- monoclinic Rb3TbS3 [C2/m]: r²SCAN (remark: 4f moments left out) net magnetization 0.00 μB per atom
- orthorhombic Cd2ZnS3 [Cmc21]: HSE mean atomic volume 23.5 Å³/atom
- tetragonal Zr2Ag [I4/mmm]: phonons alone in r2SCAN, at 300 K electron mean free path λ at 300 K (r2SCAN) 7.2 nm
- orthorhombic HfF4 [Cmcm]: r²SCAN mean atomic volume 11.2 Å³/atom [expt.: HfF4 (C2/c): volume = 11.89 Å³/atom (diffraction)]
- tetragonal Li5Nd3C2 [P4/mmm]: the Hubbard-I limit (on PBEsol, with multiplets scaled to measurement) valence of the f ion in the Hubbard-I limit 3, valence-band-to-f charge-transfer energy in the Hubbard-I approximation 2.0 eV
- orthorhombic SrHF [Pnma]: optB86b-vdW calculated energy gap 4.50 eV
- Li2Mg(CO3)2 [P-1]: PBE0 calculated Eg^dir 8.45 eV, ρ 2.53 g cm⁻³, ΔE vs. competing phases 15 meV per atom
- rhombohedral HfSiC2 [R3m], +0.5% biaxial strain in the (0001) plane: GGA-PBEsol calculated lowest direct bandgap 1.226 eV
- hexagonal KV3Te3 [P-6]: GGA-PBEsol ρ 5.48 g cm⁻³, density of states at the Fermi level 0.72 per eV per atom
- c-BN, at 8 GPa: PW91 mean atomic volume 5.8 Å³/atom [expt.: BN (F-43m) at ambient pressure: volume = 5.91 Å³/atom (diffraction)]
- hexagonal NaRh6GaGe3 [P-6m2]: a learned potential, on a structure that the potential relaxed and DFT didn't volume of the MLFF-optimized structure without DFT optimization 15.06 Å³/atom, energy of formation ΔEf from a machine-learned interatomic potential at the geometry optimized with that potential rather than DFT -0.477 eV atom⁻¹, energy relative to competing phases from a machine-learning potential, on a geometry optimized with the potential but not with DFT 72 meV per atom
- defect chalcopyrite CdGa2S4 [I-4]: PET-MAD-S 1.6+D3(BJ) (machine-learned potential) average lattice thermal conductivity at 300 K 7.264 W/(m K), 300 K lattice thermal conductivity (LTC) transverse to the c axis 7.245 W/(m K), c-axis κ_lat at 300 K 7.304 W/(m K), Tr(κL)/3 at 300 K with zero isotopic mass variance 7.458 W/(m K)
- tetragonal AuAlSiSe4 [I-4]: r²SCAN ρ 5.40 g cm⁻³, cohesive energy Ec 3.66 eV atom⁻¹
- cubic Sc3AlBr3 [Pm-3m]: r²SCAN ρ(300 K) 31.1 uOhm cm
- orthorhombic CsCaLu(CN2)F4 [Pnma]: r²SCAN E_form -2.72 eV atom⁻¹
- trigonal Hf2ZrS6 [P-31m], atomically thin sheet, 1 layer: PBE+D3(BJ) cleavage energy 0.40 J/m2
- tetragonal WAl2 [I4/mmm]: r²SCAN E_form 0.04 eV atom⁻¹
- NaYS2 [R-3m]: GGA-PBEsol calculated lowest direct bandgap 2.979 eV
- Ti2CuAl [Pmm2], on the lattice of Ru2CuAl: GGA-PBEsol near-Fermi-level density of states (DOS, window half-width ≈ 0.2 eV) 1.087 states/eV per atom, Fermi velocity averaged over the Fermi surface 2.352 10⁵ m/s, direction-averaged ωp 4.072 eV, direction-averaged ρλ 9.174 10⁻¹⁶ Ω m²
- A15 Mo3Pt: GGA-PBEsol electron-phonon-coupling-weighted log-average phonon energy 11.2 meV, clean-limit London penetration depth 56 nm, superconducting coherence length in the clean limit 31 nm, superconducting gap variation over the Fermi surface 80 %, twice the first moment of the Eliashberg function α²F(ω) 227 meV²
- Cu2PdCl4 [Cmce]: HSE calculated Eg^dir 1.80 eV, ρ 4.37 g cm⁻³, ΔE vs. competing phases 67 meV per atom
- alpha-Fe2O3 [R-3c]: r2SCAN linear response, Monte Carlo AFM transition temperature T_N from linear-response Jij 1039 K [expt.: Néel temperature = 680 °C (hematite, canted antiferromagnet)]
- NbMnBe [Pnma]: r²SCAN E_form -0.14 eV atom⁻¹
- HfNF [F-43m], (110) surface, 5.4 Å film: HSE06@PBE calculated energy gap 4.03 eV